Calculated properties

## hexagonal Zr3Ir2Sn3 (P-62m, no. 189)
DFT (r2SCAN) results
volume-normalized absorption cross section of a small nanosphere in water (400–700 nm): 12 μm²/μm³
volume-normalized absorption cross section of a small nanosphere in water (700–1350 nm): 4.1 μm²/μm³

## tetragonal CeVAsO (P4/nmm, no. 129)
DFT (r2SCAN) results
calculated band-gap energy: 0.0 eV

## BeCu2Br2Cl2 (Fmm2)
r2SCAN+D4 results
remark: doubtful: it includes the strain energy of another functional's geometry
ΔHf: -0.9 eV/atom

## Au6Sn2Ge (C2/m)
DFT (r2SCAN) results
Drude plasma frequency: 5.27 eV
√⟨v_F²⟩: 7.98 ×10⁵ m/s
figure of merit ρ0λ: 15.4 ×10⁻¹⁶ Ω m²
minimum plasma frequency: 4.96 eV
largest principal plasma frequency: 5.74 eV
ρλ product along the best axis: 13.8 ×10⁻¹⁶ Ω m²

## ZrSnO4 (I-4m2), +1.6% biaxial strain in the (001) plane
DFT-PBEsol results
frequency of the lowest Γ-point optical mode (negative values denote imaginary frequencies): 135.8 cm^-1
mean phonon thermal conductivity κph at a temperature of 300 K: 17.97 W/(m·K)
in-plane (⊥ c) lattice thermal conductivity at 300 K: 21.49 W/(m·K)
lattice thermal conductivity in the c direction at 300 K: 10.91 W/(m·K)
average lattice thermal conductivity of the isotopically pure crystal at 300 K: 18.30 W/(m·K)

## tetragonal Mg4WRh5 (P4/mmm, no. 123)
DFT (r2SCAN) results
remark: metallic, and in good metals electrons carry most of the heat
K/G: 2.23
longitudinal speed of sound: 5.06 km/s
shear wave velocity: 2.68 km/s
average sound velocity: 3.00 km/s
θD: 364 K
minimum lattice thermal conductivity κ_min: 0.97 W/(m·K)

## monoclinic LaNiAu (C2/m, no. 12)
DFT (r2SCAN) results
average atomic basin volume of lanthanum from Bader analysis: 22.0 Å3
average atomic basin volume of nickel from Bader analysis: 17.9 Å3
average atomic basin volume of gold from Bader analysis: 26.6 Å3

## orthorhombic HfB (Cmcm, no. 63)
DFT (r2SCAN) results
ΔHf: -0.8 eV/atom
lab value: HfB (phase not stated): formation enthalpy -47 kcal/mol (298 K)

## tetragonal ScZrAuZn (P4mm, no. 99)
DFT-PBEsol results
B0: 113 GPa

## tetragonal Ta2Ti5 (I4/mmm, no. 139)
rMS-RPBEl results
DOS near EF (about ±0.2 eV): 1.961 states/eV per atom

## amorphous Ta2O5, Sn on Ta's site, mean over sites
hybrid DFT (HSE06) results
remark: this method missed its lab check; a learned potential made the glass; only 3 of 6 sites gave a value
Et − EV, vertical transition -2 → -3: 4.83 eV
vertical trap depth below the conduction band edge for q = -2 → -3: 0.10 eV

## trigonal Ba3Se2S (P-3m1, no. 164)
r2SCAN+rVV10 and r2SCAN results
electron–LO-phonon coupling constant αe: 2.09
electron-polaron binding energy Eb: 54 meV
polaron-renormalized electron effective mass: 0.66 m₀
hole Fröhlich coupling constant: 2.77
polaron binding energy Ep (holes): 72 meV
polaron effective mass mp* (holes): 1.5 m₀

## trigonal SrAg2S2 (P-3m1, no. 164)
DFT-PBEsol results
volume per atom: 21 Å3/atom

## monoclinic ScZrCo (Cm, no. 8)
DFT (r2SCAN) results
rigidity modulus: 41.1 GPa
Young's modulus (Y): 107 GPa
Poisson coefficient: 0.30
calculated density: 5.70 g/cm3
bulk modulus of elasticity: 86.9 GPa
A^U: 0.13

## P41212 SiO2(101) covered by Fm-3m Pd(111)
r2SCAN+rVV10 results
d_min (film–substrate): 2.16 angstrom
interface dipole (ID): -2.40 eV

## tetragonal SrMg3SiN4 (I41/a, no. 88), Eu on the Sr site (EuSr)
r2SCAN with HSE06 band edges results
emission linewidth at 300 K for electron capture by the +1 charge state: 0.45 eV

## orthorhombic La2WO6 (Pmn21, no. 31), (001) biaxial strain, ε = -0.75%
DFT-PBEsol results
volume per atom: 15 Å3/atom
lab value: unstrained La2WO6 (Pmn21): volume 15.04 Å³/atom (298 K, diffraction)

## triclinic CuC3N7H4 (P-1, no. 2)
r2SCAN+rVV10 results
shortest C–H bond length: 1.08 angstrom
shortest N–N bond length: 1.14 angstrom
shortest C–N bond length: 1.33 angstrom
shortest Cu–N bond length: 1.96 angstrom

## monoclinic Sc3RhC4 (C2/m, no. 12), CB electrons
r2SCAN + SOC results
remark: The undoped crystal's own electrons and holes change the coefficient by 10 μV/K or more up to 10²¹ per cm³ at 300 K, up to 10²¹ at 600 K and up to 10²¹ at 900 K, and the second set's often at heavier doping and lower temperature too. Those values, of which some even have their sign reversed, hang on the overlap, and on giving electrons and holes the same relaxation time. r2SCAN can close a real gap
Seebeck coefficient α for a doping density of 1e+18/cm³ at 900 K: 20 uV/K
Seebeck coefficient α for a doping density of 1e+19/cm³ at 900 K: 20 uV/K
Seebeck coefficient α for a doping density of 1e+20/cm³ at 900 K: 18 uV/K
Seebeck coefficient α for a doping density of 1e+21/cm³ at 900 K: -1 uV/K

## cubic Ta3Pt (Pm-3n, no. 223)
hybrid DFT (HSE06) results
calculated band-gap energy: 0.0 eV
lab value: band gap 0 eV (A15, a metal, no gap)

## monoclinic CoNi5 (C2/m, no. 12)
DFT (r2SCAN) results
volume scaling exponent of the magnetic moment: 0.65
bulk modulus of elasticity: 219 GPa

## Ba2GaAsTe5 (Cmc21)
r2SCAN+rVV10 results
average atomic basin volume of barium from Bader analysis: 28.1 Å3
average atomic basin volume of gallium from Bader analysis: 18.0 Å3
average atomic basin volume of arsenic from Bader analysis: 21.4 Å3
average atomic basin volume of tellurium from Bader analysis: 42.2 Å3

## tetragonal Sr3O(CO4) (I4/mcm, no. 140), holes
HSE06 + SOC results
Seebeck coefficient α for a doping density of 1e+18/cm³ at 900 K: 798 uV/K
Seebeck coefficient α for a doping density of 1e+19/cm³ at 900 K: 600 uV/K
Seebeck coefficient α for a doping density of 1e+20/cm³ at 900 K: 404 uV/K
Seebeck coefficient α for a doping density of 1e+21/cm³ at 900 K: 223 uV/K

## cubic Mg6MnO8 (Fm-3m, no. 225), uniaxially strained by +0.5% along [001]
hybrid DFT (HSE06) results
largest atomic spin magnetic moment: 2.980 μ_B